Simulation summary

When PaPd6In intermetallic (space group P4/mmm) is calculated with r2SCAN, the average volume per atom is 17 Å³ per atom.
When S (R-3) at ambient pressure is measured, the volume is 24.10 Å³/atom (diffraction). We ran r2SCAN+D3(BJ) on rhombohedral sulfur (pressure: 8 GPa) and found that its average volume per atom is 18 Å³ per atom.
We ran HSE06 on Si5C3 (space group R3m) and found that its average volume per atom is 12 Å³ per atom.
When VFe3 intermetallic (space group I4/mmm) is calculated with r2SCAN+rVV10 (remark: doubtful), the average volume per atom is 12 Å³ per atom.
We ran PBEsol on MgRb2S4Si (space group I-42m) and found that its average volume per atom is 25 Å³ per atom.
We ran r2SCAN+rVV10 on K3PuBr7 (potassium plutonium bromide) (space group Cm) and found that its average volume per atom is 35 Å³ per atom.
We ran r2SCAN on Hg3BeS4 (mercury beryllium sulfide) (space group I-42m) and found that its average volume per atom is 22 Å³ per atom.
When PdAu intermetallic (space group Pm-3m) is calculated with PBEsol, the average volume per atom is 16 Å³ per atom.
When NbMo2O6 (niobium molybdenum oxide) (space group P42/mnm) is calculated with r2SCAN, the average volume per atom is 12 Å³ per atom.
Experiment gives Ta5Si3 (I4/mcm) a volume of 15.76 Å³/atom (diffraction). We ran MACE-MPA-0 (a learned potential that was trained on PBE), at its own relaxed structure and not DFT's on α-Ta5Si3 (space group I4/mcm) and found that its average volume per atom is 16 Å³ per atom.
When IrWO5 (iridium tungsten oxide) (space group I4mm) is calculated with HSE06 (remark: doubtful), the average volume per atom is 18 Å³ per atom.
In the lab, NiGe (Pnma) shows a volume of 13.40 Å³/atom (diffraction). We ran r2SCAN on orthorhombic NiGe (space group Pnma) and found that its average volume per atom is 13 Å³ per atom.
As measured, KLiSO4 (P63) has a volume of 14.12 Å³/atom (diffraction). When lithium potassium sulfate (space group Pna21) is calculated with r2SCAN, the average volume per atom is 14 Å³ per atom.
We ran r2SCAN on S4SiSnSr (space group P21/m) and found that its average volume per atom is 24 Å³ per atom.
We ran r2SCAN+rVV10 on C16H8Fe3N2O9S2 (space group P-1) and found that its average volume per atom is 13 Å³ per atom.
We ran r2SCAN on LaPtAl2 intermetallic (space group Cmcm) and found that its average volume per atom is 21 Å³ per atom.